Simulation summary

Within DFT-PBEsol, Al6CaEu2Ge6 [P-31m] is found to have a magnetic moment per atom of 0.91 μ_B/atom.

Co2AlSi [Immm] was studied in HSE12s, where its magnetic moment per atom equals 0.44 μ_B/atom.

F2Fe2OS2Sr2 [I4/mmm] was studied in DFT-PBEsol, where its magnetic moment per atom equals 0.76 μ_B/atom.

BaZrPo3 [Pnma] was studied in r2SCAN+rVV10, where its magnetic moment per atom equals 0.00 μ_B/atom.

Co4KO12P3 [Pnnm] was studied in r2SCAN+U, where its magnetic moment per atom equals 0.30 μ_B/atom.

BiCe6S12 [R-3] was studied in r2SCAN+rVV10, where its magnetic moment per atom equals 0.16 μ_B/atom.

CTi3 [P63/mcm] was studied in DFT-r2SCAN, where its magnetic moment per atom equals 0.00 μ_B/atom.

Sr2NiPdO5 [Cmc21] was studied in r2SCAN+U, where its magnetic moment per atom equals 0.00 μ_B/atom.

NiHfO4 [P2/c] was studied in DFT-r2SCAN, where its magnetic moment per atom equals 0.00 μ_B/atom.

Ag6O8Te [P-1] was studied in r2SCAN+rVV10, where its magnetic moment per atom equals 0.00 μ_B/atom.

Within DFT-r2SCAN, PuAm6O12 [R-3] is found to have a magnetic moment per atom of 2.00 μ_B/atom.

AlNiTa [P-6m2] (in the TaNiGa lattice) was studied in DFT-PBEsol, where its magnetic moment per atom equals 0.00 μ_B/atom.

Gd2O5Zr [Cmcm] was studied in DFT-r2SCAN, where its magnetic moment per atom equals 0.00 μ_B/atom.

Within r2SCAN+rVV10, AgAs2In3Te2 [P-4m2] is found to have a magnetic moment per atom of 0.00 μ_B/atom.

Within r2SCAN+U, O56P16VW7 [P-1] (remark: the magnetic order is undecided) is found to have a magnetic moment per atom of 0.09 μ_B/atom.

Within BLYP, Al5Co6Si [Cmmm] is found to have a magnetic moment per atom of 0.12 μ_B/atom.

AlC3Y3 [Pnma] was studied in DFT-r2SCAN, where its magnetic moment per atom equals 0.00 μ_B/atom.

Br6CdCeTl [P-31c] was studied in r2SCAN+U, where its magnetic moment per atom equals 0.11 μ_B/atom.

In experiments on Fe3N (P6322), the saturation moment per atom is 1.5 μB (spontaneous magnetisation). Within DFT-PBEsol, epsilon-Fe3N is found to have a magnetic moment per atom of 1.43 μ_B/atom.

As measured, AlCo2Nb (Fm-3m) has a saturation moment per atom of 0.338 μB (at 4.2 or 5 K). Within DFT-r2SCAN, L21 AlCo2Nb is found to have a magnetic moment per atom of 0.50 μ_B/atom.

Fe2Te [Cmcm] (in the Ni2Te lattice) was studied in r2SCAN+rVV10, where its magnetic moment per atom equals 1.81 μ_B/atom.

HMn2O8Rh3 [Cm] was studied in DFT-r2SCAN (remark: the magnetic order is undecided), where its magnetic moment per atom equals 0.00 μ_B/atom.

Within r2SCAN+rVV10, Na8O18Si7 [R-3m] is found to have a magnetic moment per atom of 0.00 μ_B/atom.

Within DFT-r2SCAN, Ba2HfNpO6 [C2/m] is found to have a magnetic moment per atom of 0.00 μ_B/atom.